Simulation summary

GaMgO4V [No. 76] by r2SCAN+U → average QTAIM charge of Mg 1.75 e, average QTAIM charge of Ga 1.98 e, average QTAIM charge of V 1.94 e, average QTAIM charge of O -1.42 e
AlMgNbOs [No. 216] by N12 → compression modulus 176 GPa
CdC2O4·3H2O [No. 2] by r2SCAN+rVV10 → single-crystal elastic constant C44 13.1 GPa, single-crystal elastic constant C55 16.9 GPa, single-crystal elastic constant C66 10.7 GPa, single-crystal elastic constant C14 -5.4 GPa, single-crystal elastic constant C15 1.8 GPa, single-crystal elastic constant C16 -2.3 GPa
AsInS3 [No. 62], at 300 K by r2SCAN+rVV10 → ω at 50% κ_ph accumulation 39 cm⁻¹, ω at 90% κ_ph accumulation 117 cm⁻¹
cubic Na2S(111) on cubic GaP(111)B by r2SCAN+rVV10 → work of separation W_sep 0.929 J/m2, shortest distance across the interface 2.21 angstrom, interfacial dipole -1.93 eV
ordered In0.5Al2.5N2P [No. 156] by DFT-PBEsol → mean atomic volume 13.8 Å^3/atom
IrGa4Al [I4/mcm] by N12 → mean atomic volume 16.1 Å^3/atom
HfNb2Te2 [No. 139] by r2SCAN+rVV10 → real part of the dielectric function at 633 nm 10, ε_2 at 633 nm 14
Cs2KCmF6 [P-1] by DFT-r2SCAN → formation energy relative to the convex hull 9 meV per atom, cohesive energy E_c 4.59 eV per atom, density 5.03 g/cm^3, net magnetic moment 7 μB per formula unit, formation enthalpy with spin-orbit coupling -3.454 eV per atom
Cl6CrCsFe [No. 5] by r2SCAN+U+rVV10 → d_NN(Cr–Cl) 2.35 angstrom, d_NN(Fe–Cl) 2.47 angstrom, d_NN(Cs–Cl) 3.41 angstrom
SrIn2Se4 [Fddd], Mn on In's site, site 32h at 0.09 0.0 0.95, in the growth that favours it most by r2SCAN+rVV10 with HSE06 band edges → defect formation energy at the valence band maximum (q = -1) 1.59 eV
Co2CuIn2NiZr2 [No. 115] by DFT-r2SCAN → density 8.59 g/cm^3, cohesive energy E_c 4.62 eV per atom, density of states at the Fermi level 0.332 per eV per atom
KLuSe2 [No. 166] by r2SCAN+rVV10 → average QTAIM charge of K 0.79 e, average QTAIM charge of Lu 1.93 e, average QTAIM charge of Se -1.36 e
Zr3Co8Ni [Cm] by BEEF-vdW → near-Fermi-level density of states (DOS, window half-width ≈ 0.4 eV) 1.319 states/eV per atom, spin polarisation near the Fermi level -50.06 %, largest on-site spin moment 1.336 μB
Ge4InO12Zn3 [No. 146] by DFT-r2SCAN → absolute reflectance anisotropy between polarizations at 633 nm 0 points, avg. imaginary dielectric constant from band-to-band transitions (800–2500 nm) 2.9, mean absorption cross section per unit volume of a small sphere in water at wavelengths from 700 to 1350 nm 20.0 μm² per μm³, mean absorption cross section per unit volume of a small sphere in water at wavelengths from 400 to 700 nm 2.7 μm² per μm³
P3TeY4 [No. 194] by DFT-r2SCAN → compression modulus 84 GPa
ordered In0.25Al0.75N [No. 31] by DFT-HSE06 → total magnetic moment per atom 0.00 μB per atom
Cs4Li3AgTi2Te8 [C2], -2% biaxial strain in the (001) plane by optB88-vdW → calculated minimum direct energy gap 1.421 eV
ScCoNiZn [F-43m] by DFT-r2SCAN → Drude plasma energy ħΩ_p 3.69 eV, root-mean-square Fermi velocity 4.83 ×10⁵ m/s, product of electrical resistivity ρ and carrier mean free path λ 18.6 ×10⁻¹⁶ Ω m²
YPt6B2 [P6/mmm] by DFT-r2SCAN → calculated VBM–CBM gap 0.00 eV
MgRu5Al6 [Immm], 99Ru Mössbauer spectrum by DFT-r2SCAN → site-averaged isomer shift δ_IS (rel. to Ru metal) -0.46 mm/s
sinoite (N2OSi2), neutral nitrogen vacancy by DFT-r2SCAN → change in net spin moment caused by a single vacancy 1 μB
ordered Ba0.5Sr0.5HfO3 [No. 44] by MACE-MPA-0 (machine-learned potential) (remark: without LO-TO splitting) → ω_max(Γ) 768 cm⁻¹
Au4MnTi [No. 123] by r2SCAN with spin–orbit coupling → magnetocrystalline anisotropy constant 4.60 MJ/m³, magnetocrystalline energy 2.9 meV per magnetic atom, μ₀H_K 30 T, magnetic hardness parameter κ 6.31, theoretical (BH)_max 29 kJ/m³, spin part of the magnetisation 0.38 T
As2SSe2 [No. 160] by DFT-r2SCAN → ordinary index of refraction n_o (E ⊥ c) 5.515, refractive index for light polarized along the c axis 3.592; vs expt.: As2SSe2 (amorphous): refractive index = 2.7 (at 1550 nm)
Cr2F9InO3W2 [No. 155] by r2SCANh → calculated VBM–CBM gap 2.60 eV
Co5Ni2 [C2/m] by DFT-r2SCAN → compression modulus 221 GPa
Li3BN2 [P21/c] by DFT-r2SCAN → modulus of elasticity in shear 37.1 GPa, E 93.6 GPa, negative ratio of transverse to axial strain 0.26, density 1.78 g/cm^3, bulk modulus under hydrostatic loading 63.8 GPa, elastic anisotropy (universal index) 1.9; vs expt.: density = 1.737 g/cm³ (β, monoclinic, calculated from X-ray cell)
CsMgPbRb [No. 11] by DFT-r2SCAN → main component V_zz of the EFG tensor at Pb 11.2 ×10²¹ V/m², EFG asymmetry parameter η at the Pb site 0.18
NaInAs [C2/m] by r2SCAN+rVV10 → formation energy relative to the convex hull 0.0 meV per atom, cohesive energy E_c 2.75 eV per atom, density 4.45 g/cm^3
cubic CoSe2 [No. 205] by derived from a Pourbaix diagram (r2SCAN, with tabulated energies of ions and oxides) → highest energy above the Pourbaix hull per Co atom at pH 0 for potentials from −0.2 to 0.2 V 0.70 eV
F8Fr3Mo [No. 121] by r2SCAN+U → total magnetic moment per atom 0.08 μB per atom